Computed values

When C₂₁H₁₅NO₈ (space group P1, #1) is calculated with hybrid DFT (HSE06), the calculated energy band gap is 3.60 eV.
We ran hybrid DFT (HSE06) on NaCdPO₄ (space group I4̄, #82) (under biaxial strain of +1.5% in the (100) plane) and found that its calculated energy band gap is 4.85 eV.
When HfZrTiS₆ (space group P312, #149) is calculated with OFR2, the calculated energy band gap is 0.67 eV.
When 3R-AgGaO₂ is calculated with DFT (PBEsol), the calculated energy band gap is 0.64 eV. Experiment gives it an optical gap of 2.38 eV (optical onset).
We ran hybrid DFT (HSE06) on Fe₂₃O₂₅ (space group P1̄, #2) and found that its calculated energy band gap is 1.54 eV.
We ran r2SCAN+U on MnO₂ (space group I4₁/amd, #141) and found that its calculated energy band gap is 0.60 eV. Experiment gives MnO2 (β) a band gap of 0.26 eV (thermal gap from intrinsic conduction, intrinsic conductivity vs temperature).
We ran DFT (r2SCAN) on Ba₂Ga₂Sn (space group C2/m, #12) and found that its calculated energy band gap is 0.00 eV.
We ran hybrid DFT (HSE06) on CoFeSb4O12 (space group Cmmm) and found that its calculated energy band gap is 0.48 eV.
When rutile-type ZrO2 (space group P42/mnm) is calculated with r2SCAN0, the calculated energy band gap is 6.39 eV. Measurements on ZrO2 (phase not stated) find a band gap of 5.7 eV (approximate).
When Mn2IrS6 (space group P-1) is calculated with hybrid DFT (HSE06), the calculated energy band gap is 0.71 eV.
When Ba₃Tb₂P₄S₁₆ (space group Pbcn, #60) (using the r²SCAN-relaxed structure) is calculated with hybrid DFT (HSE06) (remark: 4f levels left out), the calculated energy band gap is 3.39 eV.
We ran hybrid DFT (HSE06) on AgNiPdF₆ (space group P4₂nm, #102) and found that its calculated energy band gap is 0.87 eV.
We ran hybrid DFT (HSE06) on PmCl₂F (space group R3m, #160) (remark: 4f levels left out) and found that its calculated energy band gap is 5.64 eV.
We ran hybrid DFT (HSE06) on Cu2InBSe4 (space group I-4) and found that its calculated energy band gap is 1.77 eV.
When Fe₃Co₈Ga₅ (space group R3̄m, #166) is calculated with DFT (r2SCAN), the calculated energy band gap is 0.00 eV.
We ran GW (G0W0@HSE06) on Ba₃SiO (space group Imma, #74) and found that its calculated energy band gap is 0.52 eV. In experiments on Ba3SiO (orthorhombic inverse perovskite, Pnma), the band gap is 0.62 eV (ceramic, 300 K, diffuse reflectance).
We ran DFT (r2SCAN) on KAgH₂ (space group I4̄2d, #122) and found that its calculated energy band gap is 2.65 eV.
We ran an optimally tuned hybrid with spin-orbit coupling on ordered Sb₂Se₁.₅S₁.₅ (space group Pmc2₁, #26) and found that its calculated energy band gap is 1.36 eV. In the lab, Sb2Se1.5S1.5 (alloy, Pnma) shows a band gap of 1.33 eV (nanostructure, optical absorption).
When Y₂Se₃ (space group R3̄c, #167) is calculated with DFT (PBEsol), the calculated energy band gap is 1.86 eV.
We ran hybrid DFT (HSE06) on NaPb2AcSe4 (space group I4/mmm) and found that its calculated energy band gap is 1.26 eV.
When Ti5Mo4 (space group P-3m1) (+2.4% biaxial strain in the (10-10) plane) is calculated with HSE03, the calculated energy band gap is 0.00 eV.
We ran GW (G0W0@r2SCAN) on ZrMo₂O₈ (space group P3̄m1, #164) and found that its calculated energy band gap is 5.33 eV.
We ran DFT (r2SCAN) on CaNi2Cu10 (space group Fmmm) and found that its calculated energy band gap is 0.00 eV.
We ran M06-HF on InGa₂Al₂P₅ (space group Imm2, #44) and found that its calculated energy band gap is 5.89 eV.